First-principles data

NbC (P63/mmc) by r2SCAN with the coupling to phonons -> γ (r2SCAN) 2.95 mJ/(mol K²); vs experiment: NbC (Fm-3m): Sommerfeld coefficient 3 mJ/(mol K²) (from the normal state's heat capacity, on a pressed powder)
LaMg3 (Fm-3m) by r2SCAN with the coupling to phonons -> γ (r2SCAN) 5.74 mJ/(mol K²); vs experiment: Sommerfeld coefficient 3.7 mJ/(mol K²) (specific heat)